Computed values

crystal; space group; case; measured; method; result
Nb4ZnGe; P4/mcc; -; -; r2SCAN; "E above hull 74 meV per atom; cohesive energy per atom 5.42 eV per atom; Fermi-level density of states 0.58 per eV per atom; bare Sommerfeld coefficient 8.22 mJ/(mol K²); mass per unit volume 8.36 g/cm³"
Ca2MgZn6; P-3m1, No. 164; -; -; r2SCAN; "E above hull 79 meV per atom; cohesive energy per atom 1.83 eV per atom; Fermi-level density of states 0.39 per eV per atom; bare Sommerfeld coefficient 8.28 mJ/(mol K²); mass per unit volume 4.69 g/cm³"
Ru3Y3Zn; Cmcm, No. 63; -; -; r2SCAN; "E above hull 15 meV per atom; cohesive energy per atom 5.02 eV per atom; Fermi-level density of states 0.61 per eV per atom; bare Sommerfeld coefficient 10.08 mJ/(mol K²); mass per unit volume 7.30 g/cm³"
iron diarsenide (FeAs2); Pnnm, No. 58; -; heat capacity 74.1 J/(mol K) (323 K), standard entropy 80.1 J/(mol K) (298.15 K, evaluated compilation); r2SCAN; "lowest zone-center optical phonon frequency (negative if imaginary) 134.0 cm-1; direction-averaged CLTE at 300 K 7.658 10⁻⁶/K; Gruneisen gamma at 300 K 1.387; heat capacity at constant pressure (300 K) 67.92 J/(mol K); entropy at 298.15 K 75.48 J/(mol K)"
PbErCuSe3; Pnma; -; -; r2SCAN; "isochoric heat capacity C_V at T = 50 K 73.8 J/(mol K); isochoric heat capacity C_V at T = 100 K 118.8 J/(mol K); isochoric heat capacity C_V at T = 200 K 140.4 J/(mol K); isochoric heat capacity C_V at T = 298 K 145.2 J/(mol K); isochoric heat capacity C_V at T = 600 K 148.8 J/(mol K); isochoric heat capacity C_V at T = 1000 K 149.4 J/(mol K)"
ErMnSi; Pnma, No. 62; -; -; r2SCAN; "E above hull 0.0 meV per atom; Fermi-level density of states 0.76 per eV per atom; bare Sommerfeld coefficient 5.40 mJ/(mol K²); mass per unit volume 7.49 g/cm³; M_tot (excl. 4f) 0.00 μB per formula unit"
BaGeP; Pmma; -; -; r2SCAN+rVV10; "E above hull 123 meV per atom; cohesive energy per atom 4.05 eV per atom; Fermi-level density of states 0.35 per eV per atom; bare Sommerfeld coefficient 2.46 mJ/(mol K²); mass per unit volume 4.74 g/cm³"
CoCu; P3m1; -; -; r2SCAN; "E above hull 41 meV per atom; cohesive energy per atom 4.27 eV per atom; Fermi-level density of states 0.51 per eV per atom; bare Sommerfeld coefficient 2.38 mJ/(mol K²); mass per unit volume 9.15 g/cm³"
Rb2NaMnO4; P21/m; -; -; r2SCAN+U; "isochoric heat capacity C_V at T = 50 K 54.4 J/(mol K); isochoric heat capacity C_V at T = 100 K 100.8 J/(mol K); isochoric heat capacity C_V at T = 200 K 144.0 J/(mol K); isochoric heat capacity C_V at T = 298 K 164.0 J/(mol K); isochoric heat capacity C_V at T = 600 K 187.2 J/(mol K); isochoric heat capacity C_V at T = 1000 K 195.2 J/(mol K)"
P8VW3; Cm, No. 8; -; -; r2SCAN; "E above hull 22 meV per atom; cohesive energy per atom 5.10 eV per atom; Fermi-level density of states 0.25 per eV per atom; bare Sommerfeld coefficient 7.1 mJ/(mol K²); mass per unit volume 8.13 g/cm³; ΔE_f with SOC -0.442 eV per atom"
Ni2SbSn; P-6m2, No. 187; (11-20) face, film 5.9 angstroms in thickness; -; PBEsol+DMFT; Sommerfeld parameter γ 5.788 mJ/(mol K²)
L12 niobium trialuminide (NbAl3); -; -; -; PBEsol+DMFT; Sommerfeld parameter γ 5.552 mJ/(mol K²)
silicon(IV) oxide (SiO2); I-43m, No. 217; -; SiO2 (quartz, P3121): heat capacity 44.4 J/(mol K) (300 K, constant stress); r2SCAN; "isochoric heat capacity C_V at T = 50 K 6.9 J/(mol K); isochoric heat capacity C_V at T = 100 K 16.2 J/(mol K); isochoric heat capacity C_V at T = 200 K 32.7 J/(mol K); isochoric heat capacity C_V at T = 298 K 44.1 J/(mol K); isochoric heat capacity C_V at T = 600 K 62.1 J/(mol K); isochoric heat capacity C_V at T = 1000 K 69.3 J/(mol K)"
C2CoMnY; I-4m2, No. 119; -; -; r2SCAN; "E above hull 202 meV per atom; cohesive energy per atom 5.61 eV per atom; Fermi-level density of states 0.45 per eV per atom; bare Sommerfeld coefficient 5.25 mJ/(mol K²); mass per unit volume 6.59 g/cm³"
MnRh4Ru; P4/mmm, No. 123; -; -; r2SCAN; "E above hull 33 meV per atom; cohesive energy per atom 5.34 eV per atom; Fermi-level density of states 1.03 per eV per atom; bare Sommerfeld coefficient 14.64 mJ/(mol K²); mass per unit volume 11.55 g/cm³"
Ti4RuBi2; I4/mcm; -; -; r2SCAN; "E above hull 84 meV per atom; cohesive energy per atom 4.57 eV per atom; Fermi-level density of states 0.47 per eV per atom; bare Sommerfeld coefficient 7.70 mJ/(mol K²); mass per unit volume 8.19 g/cm³; ΔE_f with SOC -0.314 eV per atom"